First-principles data

Formula; Symmetry; Case; Functional; Remark; Result; measured
PtRb2TeS; No. 44; -; r2SCAN+rVV10; -; "energy above the convex hull 42 meV per atom; cohesive energy 3.65 eV atom⁻¹; volumetric mass density 5.80 g/cm3; formation energy per atom including spin-orbit coupling -0.964 eV atom⁻¹"; -
anatase titanium dioxide; No. 141; defect pair of magnesium incorporated on the titanium sublattice and nitrogen incorporated on the oxygen sublattice; DFT-HSE06; "Mg_Ti–N_O(+5) has rearranged away from the named sites; Mg_Ti–N_O(+5) may not be converged"; total magnetization for charge state q = +5 0 μB; -
W4AlS8; No. 216; -; DFT-r2SCAN; -; magnetization M 0.08 μ_B/atom; -
Hf2ZrZn9; R-3m; -; DFT-r2SCAN; -; "C11 190 GPa; C12 74.8 GPa; C13 87.3 GPa; C33 194 GPa; C44 73.3 GPa; C14 -2.8 GPa"; -
PuUK2N4; No. 10; -; DFT-r2SCAN; -; "shortest U–N bond length 2.17 angstrom; shortest Pu–N bond length 2.33 angstrom; shortest K–N bond length 2.89 angstrom"; -
Ag2SbAsTe4; P2/m; -; r2SCAN+rVV10; -; Te 5p PDOS at EF (states/eV/Te atom) 0.29; -
BiGa2Sb; No. 122; -; rev-vdW-DF2; -; "volumetric mass density 6.27 g/cm3; Fermi-level density of states 0.05 per eV per atom"; -
cesium monofluorophosphate; No. 62; -; DFT-r2SCAN; -; enthalpy of formation -2.61 eV atom⁻¹; -
Cd2MgO3; No. 164; electron transport; HSE06+SOC; -; "thermoelectric power at 900 K and a carrier density of 1e+18 cm⁻³ -447 μV K⁻¹; thermoelectric power at 900 K and a carrier density of 1e+19 cm⁻³ -254 μV K⁻¹; thermoelectric power at 900 K and a carrier density of 1e+20 cm⁻³ -95 μV K⁻¹"; -
BiSn3Y8Te4; No. 166; -; r2SCAN+rVV10; -; g(EF) 0.18 per eV per atom; -
silver antimony sulfide; No. 62; -; r2SCAN shifted to the HSE06 gap; -; "refractive index at 589 nm for light polarized along a 3.26; index of refraction along b at a wavelength of 589 nm 3.90; real part of the refractive index for E ∥ c at 589 nm 3.69"; -
SrCaCu2O4; I4/mmm; -; N12; -; incompressibility 124 GPa; -
SrWO4; P4/nbm; O vacancy, in the growth that favours it most; r2SCAN with HSE06 band edges; -; formation energy for EF in the middle of the band gap 1.11 eV; -
AuSe2; No. 14; -; DFT-HSE06; -; enthalpy of formation 0.03 eV atom⁻¹; -
PdAgTe2; No. 51; -; DFT-r2SCAN; -; incompressibility 79 GPa; -
SnIn5Sb3Te; No. 1; -2.4% uniaxial deformation along [010]; DFT-PBEsol; -; lowest zone-center optical phonon frequency (negative if imaginary) 42.79 cm^-1; -
CaBaTe4; No. 125; electron transport; r2SCAN+SOC; The undoped crystal's own electrons and holes change the coefficient by 10 μV/K or more up to 10¹⁹ per cm³ at 600 K and up to 10²⁰ at 900 K, and the second set's often at heavier doping and lower temperature too. Those values hang on the gap, and on giving electrons and holes the same relaxation time. r2SCAN usually makes a gap too narrow. HSE06 gives these bands a gap of 0.80 eV; "thermoelectric power at 300 K and a carrier density of 1e+18 cm⁻³ -614 μV K⁻¹; thermoelectric power at 300 K and a carrier density of 1e+19 cm⁻³ -417 μV K⁻¹; thermoelectric power at 300 K and a carrier density of 1e+20 cm⁻³ -230 μV K⁻¹; thermoelectric power at 300 K and a carrier density of 1e+21 cm⁻³ -96 μV K⁻¹"; -
Sn3Zn8Ca3; No. 71; -; DFT-r2SCAN; -; DOS(EF) (with SOC) 0.35 per eV per atom; -
TiGeO4; P21/c; -; DFT-r2SCAN; -; "high-frequency relative permittivity 5.56; lattice contribution to the static dielectric constant 125; n 2.36; birefringence Δn 0.162; below-bandgap Fresnel reflectance 0.164; electronic part of the polarisability (αel) 8.52 Å³ per formula unit"; -
TiBiS2; No. 13; -; DFT-r2SCAN; -; "unscreened plasma energy of the conduction electrons 4.97 eV; minimum Drude plasma frequency over polarization directions 3.98 eV; lowest plasmon frequency 7.61 eV; −ε1/ε2 at 633 nm 0.04; solar energy absorption of an opaque layer 44 %; visible light transmission (VLT) through a 10 nm film 40 %"; -
rutile hafnia; -; temperature: 300, grain: 20; DFT-r2SCAN; -; lattice thermal conductivity κL in the c direction at 300 K from the phonon BTE with the r2SCAN functional 34.48 W/(m K); HfO2 (phase not stated): thermal conductivity = 1.73 W/(m K) (ceramic)
C15H15N3O2S; No. 2; -; r2SCAN+rVV10 shifted to the HSE06 gap; -; "calculated absorption onset energy minus bandgap 0.00 eV; direct-transition absorption onset at α = 10 × 10⁴ cm⁻¹ 3.29 eV; α_dir(589 nm) 0.00 per μm; ideal solar cell efficiency η (thickness L = 0.5 μm, direct absorption) 2.4 %"; -
Hg2LiNaF6; No. 148; -; DFT-r2SCAN; -; "conduction-band effective mass parallel to the ab plane 0.53 m0; electron effective mass along the c axis 0.60 m0"; -
C2H2F3KO4S; No. 14; -; r2SCAN+rVV10; -; "in-plane electron effective mass 0.83 m0; DOS effective mass md* of the conduction band 0.82 m0; NC (300 K) 1.9e+19 cm⁻³; gap to the next-higher conduction band 0.76 eV; effective mass of holes 17 m0; hole eff. mass (in-plane) 11 m0"; -
Ag2Ba5F12; No. 12; -; DFT-r2SCAN; -; enthalpy of formation -3.45 eV atom⁻¹; -
CrLa6O12; No. 148; -; DFT-r2SCAN; -; "La-site Vzz -21.0 ×10²¹ V/m²; (Vxx − Vyy)/Vzz at the La site 0.53; La quadrupolar coupling constant CQ (absolute value) 105 MHz; highest ν_NQR(La) 21.8 MHz; Cr-site Vzz 1.32 ×10²¹ V/m²; (Vxx − Vyy)/Vzz at the Cr site 0.00"; -
SrBaOTe; No. 129; electron transport; HSE06+SOC; -; "highest power factor normalised by the relaxation time at 300 K 3.3 ×10¹⁰ W/(m K² s); highest power factor normalised by the relaxation time at 600 K 8.9 ×10¹⁰ W/(m K² s); highest power factor normalised by the relaxation time at 900 K 15 ×10¹⁰ W/(m K² s)"; -
ScIn2; P6/mmm; -; DFT-HSE06; -; calculated E_gap 0.00 eV; -
Ba2Mg3Ga; R-3m; -; DFT-PBEsol; -; "volumetric mass density 3.893 g/cm3; average nearest-neighbor distance ⟨dNN⟩ 3.321 angstrom; unit cell dimension a 6.279 angstrom; lattice constant c 15.64 angstrom; ⟨dNN⟩ (Ga site, 6-fold coordination) 3.175 angstrom"; -
Ca2InSbO6; P21/c; at 600 K; DFT-r2SCAN; -; "intragrain lattice thermal conductivity along a for a grain size of 100 nm 2.3 W/(m K); intragrain lattice thermal conductivity along b for a grain size of 100 nm 2.3 W/(m K); c-axis lattice thermal conductivity of a single 100 nm grain 2.4 W/(m K)"; -
Rh5CdGa4; P4/mmm; -; DFT-r2SCAN; -; average energy of a set of vacancies 0.60 eV; -
YKS2; No. 164; -; DFT-r2SCAN; -; volume 26.3 Å³ per atom; YKS2 (R-3m): volume = 25.54 Å³/atom (293 K, diffraction)